First-principles data

compound & symmetry & case & observed & method & remark & result \\
\hline
LuWO4 & Cmmm, no. 65 & - & - & DFT (PBEsol) & - & bulk modulus K 201 GPa \\
SrGa2O4 & C2, no. 5 & - & - & a fit to the RPA's screening (on r²SCAN's bands) & - & reciprocal screening length 1.36 Å⁻¹ \\
MoWAl2Co4 & Amm2 & - & - & PBEsol+DMFT & - & largest persistent d-electron local moment in the paramagnet 0.309 μ_B; largest instantaneous d-electron local moment 1.761 μ_B; effective mass enhancement 1.435 \\
LaAuSn & F-43m & - & - & DFT (r2SCAN) & - & computed minimum direct band gap with spin-orbit coupling 0.18 eV \\
Ca2NiRuSi2 & P-4m2 & 99Ru Mössbauer spectrum & - & DFT (r2SCAN) & - & δIS (Ru, rel. to Ru metal) -0.21 mm/s; Ru Mössbauer quadrupole coupling constant e²qQ -0.09 mm/s; EFG Vzz (Ru) -1.14 ×10²¹ V/m²; EFG asymmetry parameter η at the Ru site 0.00 \\
ZrCu2P2 & P-3m1, no. 164 & - & - & DFT (r2SCAN) & - & Im ε_inter at ħω = 3 eV 17; Im ε_inter at ħω = 5 eV 7.7 \\
Zn2Si2P3Bi & C2 & - & - & DFT (r2SCAN) & doubtful & CBM effective mass 0.31 m₀ \\
RbCaInF6 & Imma, no. 74 & - & - & DFT (r2SCAN) & - & unsigned quadrupole coupling constant (QCC) of Ca 3.15 MHz; highest Ca NQR frequency 0.654 MHz; EFG Vzz (In) 6.04 ×10²¹ V/m²; EFG asymmetry parameter η at the In site 0.53; unsigned quadrupole coupling constant (QCC) of In 113 MHz; highest In NQR frequency 18.4 MHz \\
HfCoGe2 & P4/nmm, no. 129 & - & - & DFT (r2SCAN) & metallic, and in good metals electrons carry most of the heat & bulk modulus divided by modulus of rigidity 1.70; longitudinal wave speed cL 4.80 km/s; transverse wave speed cT 2.75 km/s; average sound velocity 3.06 km/s; Debye characteristic temperature 363 K; glass limit of κ_lat 0.91 W/mK \\
Cs4PbO3 & P21 & (100) surface, ending in Cs over Cs and O, from the bulk band edges & - & r²SCAN+rVV10 & - & CBM depth below vacuum -0.44 eV \\
MgAgAs-type ScAuSn & - & - & volume = 22.04 Å³/atom (diffraction) & r²SCANh & - & volume per atom 22.4 A^3/atom \\
Ba2BiInS5 & Cmc21, no. 36 & - & - & LAK & doubtful: it includes the strain energy of another functional's geometry & E_f -1.53 eV per atom \\
C6H2CaO4S & Pbcm, no. 57 & - & volume = 11.92 Å³/atom (293 K, diffraction) & r²SCAN+rVV10 & - & volume per atom 11.7 A^3/atom \\
KInBr4 & Pnna, no. 52 & - & - & r²SCANh & - & computed E_gap 4.17 eV \\
Rb2Pt3S4 & Fmmm & self-trapped electron & - & r²SCAN+rVV10 & no self-trapped carrier was found & trapping energy 0.00 eV \\
RbLiSrCl4 & P21/m, no. 11 & - & - & r²SCAN+rVV10 shifted to the HSE06 gap & - & direct optical absorption onset E_onset at 1 μm⁻¹ 6.74 eV; computed excess of the optical onset over the energy gap 0.32 eV; direct optical absorption onset E_onset at 10 μm⁻¹ 7.47 eV; coefficient of direct absorption for 589 nm light 0.00 per μm; limiting efficiency of a 0.5-micrometre-thick solar cell based on the direct absorption spectrum 0.0 % \\
inverse perovskite Ba3SiO & - & - & thermal conductivity = 1 W/(m K) (polycrystal, 87% dense, 300 K, less the electrons' part, laser flash) & r²SCAN+rVV10 & - & κL along a at 300 K (BTE, r2SCAN) 1.45 W/mK; r2SCAN lattice thermal conductivity κL in the b direction at 300 K from the phonon Boltzmann equation 1.50 W/mK; c-axis lattice thermal conductivity at 300 K from the Boltzmann transport equation with r2SCAN 1.56 W/mK; thermal-conductivity-weighted median phonon mean free path at 300 K from r2SCAN BTE calculations 8.6 nm; κL (avg., isotopically pure, 300 K, r2SCAN-BTE) 1.51 W/mK; relative weight of four-phonon processes in the scattering of heat-conducting phonons at 300 K (r2SCAN Boltzmann transport) 12.3 % \\
γ-CuBr & - & - & volume = 23.09 Å³/atom (diffraction) & HSE06+D3 & - & volume per atom 22.2 A^3/atom \\
TaNb2CrN2 & P4/nmm, no. 129 & (100) slab, 7.6 Å thick film & - & hybrid DFT (HSE06) & doubtful & magnetic moment per atom 0.20 Bohr magnetons per atom \\
P63/mmc Re(0001) on Pca21 ZrO2(110) & - & - & - & r²SCAN+rVV10 with HSE06 band edges & this method failed a lab check: a barrier's change between two metals on one substrate & n-type Schottky barrier 1.79 eV; p-type Schottky barrier 3.71 eV \\
ZrTe3 & P21/m & - & - & r²SCAN+rVV10 & - & stiffness coefficient c11 114 GPa; stiffness coefficient c12 9.5 GPa; stiffness coefficient c13 9.2 GPa; stiffness coefficient c22 79.1 GPa; stiffness coefficient c23 15.2 GPa; stiffness coefficient c33 48.3 GPa \\
Nb5N6 & P63/mcm, no. 193 & - & - & DFT (r2SCAN) & - & shear modulus 164 GPa; Young's modulus (Y) 414 GPa; Poisson's ratio 0.26; density 7.45 g/cm3; modulus of hydrostatic compression 288 GPa; universal anisotropy 0.02 \\
Sc3Au4Ga2 & C2/m, no. 12 & - & - & DFT (r2SCAN) & - & plasma frequency 4.46 eV; rms electron group velocity at EF 5.84 ×10⁵ m/s; product of electrical resistivity ρ and carrier mean free path λ 15.3 ×10⁻¹⁶ Ω m²; lowest free-carrier plasma energy 3.48 eV; ωp,max 5.41 eV; product of bulk resistivity and mean free path (ρ0λ) along the optimal axis 10.4 ×10⁻¹⁶ Ω m² \\
Mg2ZrTiO6 & R3, no. 146 & - & - & hybrid DFT (HSE06) & - & computed lowest direct bandgap 5.388 eV; median optical excitation energy 9.236 eV \\